Calculated properties

HISS gives RuPt (Pmmn) a volume of 14.0 Å³/atom.
r²SCAN predicts that Sc6As2PS3 (C2/m) has a volume of 18.9 Å³/atom.
r2SCAN+rVV10 gives Cs2P (P-1) a volume of 53.6 Å³/atom.
r²SCAN predicts that MgRuGa (Pmmm) has a volume of 18.2 Å³/atom.
PBEsol predicts that TiAuAl (P63/mmc) has a volume of 15.9 Å³/atom.
r²SCAN gives YGeTaO6 (P-31c) a volume of 12.2 Å³/atom.
r2SCAN+rVV10 predicts that CdBe4Te5 (I-4m2) has a volume of 24.6 Å³/atom.
HSE06 predicts that ScRh3 (Pm-3m) has a volume of 14.6 Å³/atom. When ScRh3 (Pm-3m) is measured, the volume is 14.81 Å³/atom (diffraction).
r2SCAN+U gives InW3O9 (P6mm) a volume of 13.9 Å³/atom.
SevenNet-l3i5 (machine-learned potential) predicts that CuSnSb2 (I-42d) has a volume of 29.9 Å³/atom.
vdW-DF2 predicts that layered perovskite La2Ti2O7 (P21) has a volume of 13.7 Å³/atom. Experiment gives it a volume of 12.65 Å³/atom (diffraction).
r²SCAN gives CuAlSn2 (P-1) a volume of 24.4 Å³/atom.
r2SCAN+D3(BJ) gives InSeCl7 (P1) (under 4 GPa pressure) a volume of 23.5 Å³/atom.
r2SCAN+D3(BJ)-ATM+SOC predicts that delafossite LaCuO2 (R-3m) (biaxial ε_∥ = -2.4%, (0001) plane) has a volume of 17.4 Å³/atom. As measured, unstrained LaCuO2 (R-3m) has a volume of 18.10 Å³/atom (diffraction).
r²SCAN gives Li3(NH)(NH2) (Pm) a volume of 8.1 Å³/atom.
r²SCAN gives ordered ZnS0.5Te0.5 (P3m1) a volume of 23.9 Å³/atom.
SCAN+rVV10 predicts that FrYS2 (P63/mmc) has a volume of 29.3 Å³/atom.
HSE06 predicts that ordered PtSe0.25S0.75 (I-42m) has a volume of 19.4 Å³/atom.
PET-MAD-S 1.6 (machine-learned potential) predicts that ordered BeCd0.5Zn0.5Se2 (Amm2) has a volume of 21.2 Å³/atom.
SevenNet-l3i5 (machine-learned potential) gives HfRu3C (Pm-3m) (biaxial ε_∥ = -0.8%, (110) plane) a volume of 13.5 Å³/atom.
r2SCAN+U predicts that CuFe2O2F4 (P42nm) has a volume of 11.1 Å³/atom.
SG4 predicts that Ag2ZnAsS4 (I-42m) has a volume of 21.5 Å³/atom.
TM gives Ba2PbSrO4 (P4/mmm) a volume of 19.3 Å³/atom.
r²SCAN gives TaCo2B2 (I4/mmm) (-1.5% biaxial strain in the (110) plane) a volume of 9.3 Å³/atom.